Simulation summary

## orthorhombic B10 Cr7 (space group Cmmm)
r2SCAN meta-GGA results
density: 5.78 g/cm³
energy above competing phases: 20 meV/atom
cohesive energy: 5.44 eV/atom
states at Fermi level: 0.48 per eV per atom

## stannite Cu2CdSiTe4 (space group I-42m)
HSE06 hybrid DFT results
calculated band gap: 1.32 eV

## monoclinic Co1 Cu1 F7 Rb1 (space group Pc)
r2SCAN+U results
calculated band gap: 0.98 eV

## rhombohedral Lu1 Mg1 Pd2 (space group R-3m)
r2SCAN meta-GGA results
share of sunlight that a flat surface absorbs: 30 %
plasmonic quality −ε1/ε2 at 633 nm: 0.87
reflectance at 633 nm: 65 %
transmittance of daylight through a film 10 nm thick: 40 %
contrast of the reflectance between polarisations at 633 nm: 3 points
mean ε2 of the transitions between bands from 800 to 2500 nm: 26.4

## cubic O1 Zn1 (space group F-43m), biaxially strained by +1.5% in the (001) plane
HSE06@PBE results
calculated band gap: 2.38 eV
experiment: unstrained O1 Zn1 (zinc blende, F-43m): band gap 3.27 eV

## rock-salt BaSe (space group Fm-3m), -1% uniaxial strain along [110]
GW (G0W0 from PBE) results
calculated band gap: 3.06 eV
experiment: unstrained BaSe (Fm-3m): band gap 3.7 eV

## LuZrZn2 (space group Fm-3m)
r2SCAN meta-GGA results
volume: 19.4 Å³/atom

## half-Heusler ScAuSn (space group F-43m), at 1.5 GPa
r2SCAN meta-GGA results
volume: 22.2 Å³/atom
experiment: ScAuSn (F-43m) at ambient pressure: volume 22.04 Å³/atom (diffraction)

## orthorhombic Ga2 Np1 Si1 (space group Cmcm)
r2SCAN meta-GGA results
largest atomic moment: 3.62 μB
magnetisation: 0.00 T
size of the spin polarisation at Fermi level: 0.0 %
lead of parallel spins over the best other order: -15 meV per magnetic atom

## LaCo2Ge2 (space group I4/mmm), double counting: fixed, kelvin: 600
PBEsol+DMFT at 600 K with a fixed double counting results
magnetic ions' share of the states at the poorer edge of the gap by DMFT, taken as 0 if there is no gap or a wide band sets it: 0.0 %

## 3R-NbS2, 2D slab, 3-layer-thick film
optB88-vdW results
cleavage energy: 0.55 J/m2

## ThGeTe (space group I4/mmm)
DFT (PBEsol) results
net magnetic moment: 0.00 μB/atom

## Rb2CoO2 (space group I4/mmm)
r2SCAN+rVV10 results
remark: the magnetic order is undecided
largest atomic moment: 2.21 μB
magnetisation: 0.00 T
lead of parallel spins over the best other order: -0.4 meV per magnetic atom

## hexagonal Al1 Lu1 Zn1 (space group P6_3mc)
r2SCAN meta-GGA results
formation energy: -0.49 eV/atom

## PbSb2O6-type SrSb2O6 (space group P-31m)
DFT (PBEsol) results
volume: 14.6 Å³/atom
experiment: volume 14.35 Å³/atom (294 K, diffraction)

## monoclinic Bi2 O3 Pb3 (space group P2_1/m)
r2SCAN+rVV10 results
volume: 24.8 Å³/atom

## Ca2BC2N2(CN) (space group Cm)
r2SCAN+rVV10 results
formation energy: -0.37 eV/atom

## Li3MnN2 (space group Ibam)
r2SCAN meta-GGA results
volume: 9.8 Å³/atom

## tetragonal Al3 Si1 Sr1 (space group P4/mmm)
r2SCAN meta-GGA results
net magnetic moment: 0.00 μB/atom

## trigonal As1 Hg1 O3 (space group P-31m)
G0W0 with spin-orbit coupling results
calculated band gap: 3.37 eV

## B2 YMg
AM05 results
volume: 26.8 Å³/atom
experiment: volume 27.20 Å³/atom (diffraction)

## monoclinic Br2 Cl4 Tc1 V1 (space group C2)
r2SCAN+rVV10 results
density: 3.93 g/cm³
energy above competing phases: -5 meV/atom
cohesive energy: 3.68 eV/atom

## TaNbN2 (space group P-6m2)
DFT (PBE) results
formation energy: -1.16 eV/atom

## cubic Ca2 Rh1 (space group Fm-3m)
r2SCAN meta-GGA results
net magnetic moment: 0.00 μB/atom

## tetragonal Br2 O1 Rb4 (space group I4/mmm)
r2SCAN+rVV10 results
density: 3.47 g/cm³
energy above competing phases: 17 meV/atom
cohesive energy: 2.92 eV/atom

## α-Sn, under 2 GPa pressure
r2SCAN+rVV10 results
volume: 33.5 Å³/atom
experiment: Sn (Fd-3m) at ambient pressure: volume 34.19 Å³/atom (diffraction)

## homoepitaxial Rh(100) film grown at 670 K and 2.5 ML/s
VASP (PBE) results
terrace barrier: 0.800 eV
descent barrier: 1.03 eV
log10 of the islands per cm²: 12.35
seed left bare at 1 ML: 26.8 %
atoms swapped into the seed: 0.0 %

## rhombohedral Bi1 Cr1 O3 (space group R3c)
r2SCAN+U results
density: 8.58 g/cm³
energy above competing phases: 18 meV/atom
experiment: Bi1 Cr1 O3 (perovskite, C2/c): density 8.715 g/cm³ (from unit-cell volume)

## orthorhombic O7 Te2 W1 (space group Pmn2_1)
r2SCAN+D4 results
density: 5.82 g/cm³

## tetragonal Al3 As2 P1 (space group I-4m2)
DFT-LDA results
remark: doubtful
mean electron effective mass: 0.31 m_e

## tetragonal Au1 F4 Na1 (space group I4/mcm)
HSE06 hybrid DFT results
calculated least direct gap: 4.24 eV

## Nowotny–Juza LiZnP, under 4 GPa pressure
DFT (PBEsol) results
remark: without LO-TO splitting
highest zone-center phonon frequency: 409 cm-1
experiment: LiZnP (F-43m) at ambient pressure: highest zone-centre phonon 363 cm⁻¹ (Raman scattering)